Task: estimate the r²SCAN+rVV10 result for amorphous Zn₂₄.₇In₁₀.₈Ga₉.₄O₅₅.₁ (remark: a learned potential made the glass; this method failed its lab check; its conductivities tend to be low).
Answer: Allen–Feldman thermal conductivity κAF at T = 600 K 0.830 W/(m·K)

Task: estimate the PET-OMat-S (machine-learned potential) result for YNiCuZn [R3m].
Answer: G_VRH 32.23 GPa, Young's modulus (Voigt–Reuss–Hill average) 85.25 GPa, elastic modulus C11 154.2 GPa, elastic modulus C12 74.18 GPa, elastic modulus C13 48.63 GPa and elastic modulus C33 97.83 GPa

Task: estimate the r²SCAN+rVV10 result for tantalum ruthenium sulfide (TaRuS₄) [Pmn2₁, #31].
Answer: shortest Ta–S bond length 2.35 Å and shortest Ru–S bond length 2.39 Å

Q: What does r²SCAN+rVV10 with HSE06 band edges give for F-43m ZnS(100) on Pnma SrCaSn(001), fit 2?
A: The valence-band edge of the film above that of the substrate is -1.98 eV and the conduction-band edge of the film above that of the substrate is 0.802 eV.

Q: What does r²SCAN+rVV10 with HSE06 band edges give for Sb-site Sn in Sb₂TeSe₂ [R3m, #160] (3a (0, 0, 0.21))?
A: The E(−1/0) - E_VBM is 0.00 eV and the E_CBM - E(−1/0) is 0.64 eV.

Task: estimate the HSE06 result for orthorhombic KH₂PO₄.
Answer: ion-clamped dielectric constant 2.20, optical index n 1.48, birefringence δ 0.043, reflectivity below the band gap 0.038 and electronic polarizability volume 6.60 Å³ per formula unit
In experiments on KH2PO4 (I-42d), the electronic permittivity is 2.16 (single crystal, at 500 nm, along c, square of index near 500 nm, not long-wavelength limit) and the size of the birefringence is 0.041 (single crystal, at 589 nm, negative uniaxial). In experiments on KH2PO4 (tetragonal, I-42d), the refractive index is 1.51 (298 K).

Task: estimate the r²SCAN+rVV10 result for TlYGeBr₆ [P312, #149].
Answer: calculated energy band gap 3.41 eV

Task: estimate the rVV10 result for TiSnS3Se [Pm].
Answer: softest optical mode frequency at q = 0 (negative if unstable) -72.75 cm-1

Q: What does r2SCAN give for niobium nickel germanide (Nb₂NiGe) [P2₁/m, #11]?
A: The shortest Ni–Ge bond length is 2.34 Å and the shortest Nb–Ni bond length is 2.57 Å.

Task: estimate the an estimate of the branch point (r²SCAN+rVV10) result for zincblende GaN [F-43m, #216].
Answer: branch-point energy EBP above the valence-band edge 1.82 eV

Task: estimate the r2SCAN result for dysprosium rhenium carbide (Dy₁₂Re₅C₁₅) [P-62m, #189].
Answer: unscreened Drude plasma energy 1.44 eV, minimum unscreened plasma energy over polarizations 1.35 eV, lowest-energy plasmon 17.22 eV, solar absorptance of an opaque sample 57 %, T_vis of a 10 nm film 31 % and width of the hyperbolic region 0.00 eV

Task: estimate the r²SCAN+U result for barium dysprosium iron oxide (BaDyFe₄O₇) [P2₁, #4].
Answer: G-modulus 38.1 GPa, Young modulus 103 GPa, Poisson coefficient 0.35, mass per unit volume 5.84 g/cm3, modulus of hydrostatic compression 117 GPa and universal anisotropy 0.25

Task: estimate the r2SCAN result for Ba₂(C₃O₃N₃)(OCN) [P-1, #2].
Answer: elastic stiffness constant C24 -19.0 GPa, elastic stiffness constant C25 -2.2 GPa, elastic stiffness constant C26 3.1 GPa, elastic stiffness constant C34 1.4 GPa, elastic stiffness constant C35 1.7 GPa and elastic stiffness constant C36 5.7 GPa

Task: estimate the r2SCAN result for B2 ZrRu [Pm-3m] (remark: metallic, and in good metals electrons carry most of the heat).
Answer: electron thermal conductivity ke at 300 K (WF law) 120 W/(m·K), Pugh's ratio B/G 2.18, vl 5.81 km/s, transverse elastic wave velocity vt 3.10 km/s, average speed of sound 3.46 km/s, Debye temperature TD 399 K and amorphous limit of the lattice thermal conductivity 1.0 W/(m·K)

Q: What does r²SCAN+rVV10 give for Ga2SnCl8 [C2/m]?
A: The hole effective mass mh* at 10° to the [101] axis is 2.8 m_0, the hole effective mass mh* at 24° to the [10−1] axis is 3.3 m_0 and the hole mass along the b-axis is 9.9 m_0.

Q: What does r²SCAN+SOC give for barium silver germanide (BaAgGe) [P4/nmm, #129]?
A: The mean atomic volume is 27.9 A^3/atom.

Task: estimate the rVV10 result for C₆F₄I₂ [P2₁/c, #14] (at 2 GPa).
Answer: mean atomic volume 15.6 A^3/atom
Experiment gives C6F4I2 (P21/c) at ambient pressure a volume of 17.39 Å³/atom (180 K, diffraction).

Task: estimate the r2SCAN result for Ni₂GeTe (0001) [P3m1, #156] (slab: large).
Answer: F adsorption energy (r2SCAN) -0.44 eV

Q: What does ensemble Monte Carlo (on r²SCAN's valleys corrected by HSE06) give for cubic AlP?
A: The v_drift (electrons, F = 100 kV/cm) is 1.50 10⁷ cm/s.

Task: estimate the r²SCAN+rVV10 result for NiCoMnMo₄B₇N₇SeS₇Br₃Cl₃ [P3, #143] (remark: the magnetic order is undecided).
Answer: total magnetic moment per atom 0.00 μB/atom

Task: estimate the r2SCAN result for the Zr-Ru-Al compound Zr₂RuAl₃ [P6₃/mmc, #194].
Answer: Curie temperature TC 70 K, mean-field estimate of the ordering temperature 89 K, Curie–Weiss θ 89 K and magnon bandwidth 276 meV

Task: estimate the r²SCAN+rVV10 result for C₁₆H₁₂N₆O₂ [P2₁/c, #14].
Answer: E_hull 301 meV per atom, cohesive energy 5.17 eV per atom and mass per unit volume 1.57 g/cm3

Q: What does r2SCAN give for lead rhodium oxide (PbRhO₃) [Fd-3m, #227]?
A: The mean atomic volume is 13.1 A^3/atom.

Q: What does r2SCAN give for AgPd(SO₄)₂ [C2/m, #12]?
A: The principal component of the electric field gradient at the silver site is 3.90 ×10²¹ V/m², the electric field gradient asymmetry η at the silver nucleus is 0.55, the principal component of the electric field gradient at the sulfur site is -2.99 ×10²¹ V/m², the electric field gradient asymmetry η at the sulfur nucleus is 0.56, the magnitude of the S quadrupole coupling constant is 5.01 MHz and the frequency of the uppermost S NQR line is 2.63 MHz.

Q: What does LDA+U give for rubidium chromium fluoride (RbCrF₆) [R-3, #148] (-3.6% (0001) biaxial strain)?
A: The mean atomic volume is 12.6 A^3/atom.

Task: estimate the r²SCAN+rVV10 with HSE06 band edges result for Se-site F in SiSeS [Cmmm, #65].
Answer: unpaired-spin count for q = +1 0.00, unpaired-spin count for q = 0 1 and unpaired-spin count for q = -1 0.00

Task: estimate the r²SCAN with HSE06 band edges result for La-site Mg in barium lanthanum platinum oxide (BaLa₂PtO₅) [P4/mbm, #127] (defect formation energy minimized over growth conditions) (remark: further charges may be stable).
Answer: defect formation energy E^f for a mid-gap Fermi level 0.67 eV

Q: What does r2SCAN give for TaWMo [P3m1]?
A: The interband contribution to ε2 at 3 eV is 22 and the interband contribution to ε2 at 5 eV is 19.

Task: estimate the r²SCAN+U result for indium gallium molybdenum oxide (InGa₂MoO₆) [C2/c, #15] (temperature: 300 K).
Answer: phonon frequency below which 50% of the heat is carried 61 cm-1 and phonon frequency below which 90% of the heat is carried 151 cm-1

Q: What does r2SCAN give for the La-Mg-In compound La₄Mg₃In [R-3m, #166]?
A: The CIELAB lightness L* is 81, the a* (CIELAB colour) is 0.00, the CIELAB b* is -1 and the C* is 1.

Q: What does r2SCAN give for the Mg-Zr-Ru-Sn compound MgZrRuSn [F-43m, #216]?
A: The elastic stiffness constant C11 is 167 GPa, the elastic stiffness constant C12 is 123 GPa and the elastic stiffness constant C44 is 85.6 GPa.

Q: What does r2SCAN give for Ba6Co25S27 [P-1]?
A: The conduction-band density-of-states effective mass is 4.3 m_0, the CB effective density of states at 300 K is 2.2e+20 cm⁻³, the ΔE to next CB (same spin) is 0.00 eV, the energy of the opposite-spin conduction band minimum above the CBM is 0.04 eV, the effective mass of holes is 2.9 m_0 and the mh* (DOS) is 1.6 m_0.